crystal	symmetry	system	functional	remark	result	experimental value
HfZrCo₂Zn intermetallic	#44	-	r2SCAN	-	longest center-to-vertex distance in the Hf coordination polyhedron 3.344 Å	-
β-Ga₂O₃(2̄01) covered by Cr	-	-	r2SCAN	-	interface energy per unit area 1.61 J/m2	-
hafnium nickel arsenide HfNi₄As₂	#136	-	r2SCAN	-	SC gap 0.092 meV; London penetration depth λL 70 nm; coherence length 410 nm; phonon-enhanced Sommerfeld coefficient 21 mJ/(K² mol of formula units); sum of the spin-up and spin-down DOS at the Fermi energy 0.88 per eV per atom; free-carrier plasma frequency 3.4 eV	-
bismuth nickel palladium oxide Bi₂NiPdO₆	#14	-	r2SCAN+U	-	single-crystal elastic constant C11 178 GPa; single-crystal elastic constant C12 89.0 GPa; single-crystal elastic constant C13 53.8 GPa; single-crystal elastic constant C22 181 GPa; single-crystal elastic constant C23 88.1 GPa; single-crystal elastic constant C33 193 GPa	-
Y3Ag5	P-62m	-	r2SCAN	-	imaginary part of the interband dielectric function at 0.5 eV 121; imaginary part of the interband dielectric function at 0.75 eV 64; imaginary part of the interband dielectric function at 1 eV 34; imaginary part of the interband dielectric function at 1.25 eV 19; imaginary part of the interband dielectric function at 1.5 eV 12; imaginary part of the interband dielectric function at 2 eV 13	-
Y₂HfIn₃ intermetallic	#123	-	r2SCAN	-	ρλ along the c-axis 24.19 10⁻¹⁶ Ω m²	-
Hf₃NiPdAuAl₃	#174	-	r2SCAN	-	unsigned quadrupole coupling constant (QCC) of Ni 1.34 MHz; position of the highest-frequency peak in the nickel NQR spectrum 0.668 MHz; electric field gradient Vzz at Pd 8.66 ×10²¹ V/m²; asymmetry parameter of the electric field gradient at Pd 0.00; unsigned quadrupole coupling constant (QCC) of Pd 138 MHz; position of the highest-frequency peak in the palladium NQR spectrum 41.5 MHz	-
Hf₃TaMn₄ intermetallic	#123	bismuth at the tantalum position, 1/4 substitution	MS0	doubtful	total spin moment per cell 7.332 μ_B	-
VGa intermetallic	#123	(100) surface plane, terminated by half a plane of V, with Ga beneath	r2SCAN	-	outward shift δz of outer V atoms with respect to mid-slab -0.39 Å	-
vanadium nickel silicide VNiSi	#194	-	PET-OMat-S (machine-learned potential)	-	lowest optical-branch frequency at the BZ center (negative for an imaginary mode) 75.22 cm-1	-
Au5Sb3	P4/mmm	-	r2SCAN	-	imaginary part of the interband dielectric function at 3 eV 9.6; imaginary part of the interband dielectric function at 5 eV 4.1	-
LiVPtCd	F-43m	-	PET-OMat-S+D3(BJ) (machine-learned potential)	-	average volume per atom 15 Å^3/atom	-
ZrCo₃ intermetallic	#166	(011̄5) surface plane	r2SCAN	-	work function Φ 4.0 eV	-
K2GaH5	P4/mmm	on the lattice of K2AlH5	HISS	-	theoretical bandgap 2.5 eV	-
niobium oxide NbO	#221	[111] axis strained uniaxially by +1%	PBEsol	-	lowest optical-branch frequency at the BZ center (negative for an imaginary mode) 158.9 cm-1	-
rock-salt PbSe	#225	-	r2SCAN+rVV10	-	shear modulus μ 30.6 GPa; Young's modulus 77.3 GPa; Poisson's coefficient ν 0.26; density 8.22 g/cm³; K 54.6 GPa; elastic anisotropy (universal index) 2.2	shear modulus 25.4 GPa, Young's modulus 65.2 GPa (300 K, from measured sound speeds, ultrasonic pulse-echo), Poisson's ratio 0.29 (300 K, ultrasonic pulse-echo), density 8.26 g/cm³ (rock salt), bulk modulus 54 GPa (clausthalite)
RbLi2F3	I4/mmm	-	r2SCAN	-	unsigned quadrupole coupling constant (QCC) of Li 0.068 MHz; position of the highest-frequency peak in the lithium NQR spectrum 0.034 MHz	-
lanthanum zinc iron oxide La₂ZnFeO₆	#148	-	HSE06	-	theoretical energy gap for one spin direction 3.78 eV	-
rubidium zinc oxide Rb₃ZnO₃	#12	-	r2SCAN	-	Zn magnetic moment 0.10 μ_B	-
ordered AgBSe₀.₅Te₁.₅	#5	-1.5% (001) biaxial strain	HSE06	-	theoretical bandgap 1.7 eV	-
calcium rhodium gallium antimonide Ca₂Rh₅Ga₂Sb	#127	-	r2SCAN	-	electric field gradient Vzz at Ca -2.23 ×10²¹ V/m²; asymmetry parameter of the electric field gradient at Ca 0.28; unsigned quadrupole coupling constant (QCC) of Ca 2.20 MHz; position of the highest-frequency peak in the calcium NQR spectrum 0.468 MHz; electric field gradient Vzz at Ga -4.34 ×10²¹ V/m²; asymmetry parameter of the electric field gradient at Ga 0.15	-
cobalt fluoride CoF₃	#127	-	r2SCAN+U	-	average volume per atom 14 Å^3/atom	CoF3 (R-3c): volume 12.09 Å³/atom (diffraction)
potassium barium bismuth antimonide K₂Ba₂BiSb	#115	superlattice, 1/1 stacking	TASK	doubtful	conduction-band effective mass 1.27 mₑ	-
RhI2Cl	C2/m	-	r2SCAN+rVV10	-	convex hull distance ΔE_hull 13 meV/atom; cohesive energy per atom 3.05 eV/atom; density 5.50 g/cm³; E_form (SOC) -0.529 eV/atom	-
Cu₂MoO₄(SeO₃)	#14	-	r2SCAN+rVV10	-	theoretical monolayer band gap 1.53 eV; theoretical smallest direct gap of the isolated layer 1.56 eV	-
MnCu4In	F-43m	-	HSE06	-	lowest optical-branch frequency at the BZ center (negative for an imaginary mode) 80.62 cm-1	-
kurgantaite SrCaB₅O₉Cl·H₂O	-	300 K	r2SCAN	-	cubic anharmonic force as a percentage of the harmonic force at classical thermal displacements 12; percent of heat-carrying phonon scattering due to four-phonon processes 20	-
Lu₂Si₃O₃N₄	#113	-	PBEsol ΔSCF, scaled to measurement	-	predicted lowest Ce³⁺ 4f → 5d excitation energy 2.76 eV	-
sodium americium tungsten oxide NaAmW₂O₈	#82	-	r2SCAN	-	shear modulus μ 33.8 GPa; Young's modulus 88.5 GPa; Poisson's coefficient ν 0.31; density 7.97 g/cm³; K 77.3 GPa; elastic anisotropy (universal index) 0.76	-
strontium manganese aluminum oxide Sr₃Mn₂AlO₉	#164	-	r2SCAN+U	-	product of resistivity and electron mean free path along the least favourable axis 250 ×10⁻¹⁶ Ω m²	-
actinium rhodium oxide Ac₄RhO₇	#12	-	r2SCAN	-	theoretical electronic band gap Eg with SOC included 0.00 eV	-
rock-salt InAs	#225	+1% (001) biaxial strain	HSE06	-	lowest optical-branch frequency at the BZ center (negative for an imaginary mode) 94.99 cm-1	-